Calculated properties

We ran r2SCAN+rVV10 on Eu4OCl6 (No. 186) and found that its square root of the c-axis mean-square displacement (MSD) of Eu at 298 K is 0.119 Å, its rms displacement of Eu perpendicular to c at 298 K is 0.114 Å, its square root of the c-axis mean-square displacement (MSD) of O at 298 K is 0.111 Å, its rms displacement of O perpendicular to c at 298 K is 0.102 Å, its square root of the c-axis mean-square displacement (MSD) of Cl at 298 K is 0.134 Å and its rms displacement of Cl perpendicular to c at 298 K is 0.126 Å.

When OsGe2 (No. 12) is calculated with r²SCAN, the elastic stiffness constant C11 is 388 GPa, the elastic stiffness constant C12 is 91.9 GPa, the elastic stiffness constant C13 is 113 GPa, the elastic stiffness constant C22 is 294 GPa, the elastic stiffness constant C23 is 102 GPa and the elastic stiffness constant C33 is 346 GPa.

When Ca2PdAg3 (Cm) is calculated with r²SCAN, the bare Drude plasma energy is 4.65 eV, the smallest principal Drude plasma energy ħω_p is 4.18 eV, the lowest-energy plasmon is 7.97 eV, the plasmonic quality factor −ε1/ε2 at 633 nm is 0.75, the total solar absorptance of an opaque surface is 36 % and the VLT (10 nm film) is 38 %.

When Be on Y's site in cubic Y2O3 (Ia-3) (site 8a at 0 0 0) is calculated with r2SCAN with HSE06 band edges, the ZPL (e⁻ capture at q = 0) is 4.12 eV, the lattice reorganization energy λ (e⁻ capture, initial q = 0) is 1.12 eV, the average vibrational quantum for electron capture by a centre of charge 0 is 50 meV, the lower bound on the HR factor for electron capture at charge 0 is 22.5, the classical energy barrier to non-radiative electron capture by the defect in charge state 0 is 2.00 eV and the PL peak position for radiative electron capture by the 0 charge state is 3.00 eV.

When substitutional oxygen on the sulfur site (OS) in 2H-SnS2 (growth conditions giving the lowest defect formation energy) is calculated with r2SCAN+rVV10 with HSE06 band edges (remark: further charges may be stable), the formation energy E_f of the defect with charge +2 for a Fermi level at the top of the valence band is 0.59 eV and the formation energy E_f of the defect with charge 0 for a Fermi level at the top of the valence band is 0.70 eV.

When C13H14Co (Pc) is calculated with HSE06, the maximum absolute local magnetic moment on Co (atomic-sphere integration) is 0.91 μ_B.

When SiSe2 (No. 14) is calculated with r2SCAN+rVV10 (remark: without LO-TO splitting), the highest Γ-point phonon frequency is 481 cm^-1. In the lab, SiSe2 (bulk chain structure of edge-sharing tetrahedra, Ibam) shows a highest zone-centre phonon of 515 cm⁻¹ (Raman).

When CeOsSi (P4/nmm) is calculated with r²SCAN, the bulk modulus B is 84 GPa.

When BaMg2AgGe (I4mm) is calculated with r²SCAN, the imaginary part of the interband dielectric function at 0.5 eV is 7.4, the imaginary part of the interband dielectric function at 0.75 eV is 20, the imaginary part of the interband dielectric function at 1 eV is 12, the imaginary part of the interband dielectric function at 1.25 eV is 12, the imaginary part of the interband dielectric function at 1.5 eV is 15 and the imaginary part of the interband dielectric function at 2 eV is 23.

We ran GGA-PBEsol on Cs2RbAsF6 (No. 225) and found that its formation energy per atom is -2.5 eV/atom.

We ran r2SCAN+U on AlVF6 (R-3) and found that its elastic stiffness constant C15 is -7.6 GPa.

When Pd12Cu3Au (No. 123) is calculated with r²SCAN, the NN Pd–Cu separation is 2.70 Å, the smallest palladium–palladium separation d_min is 2.70 Å and the NN Pd–Au separation is 2.74 Å.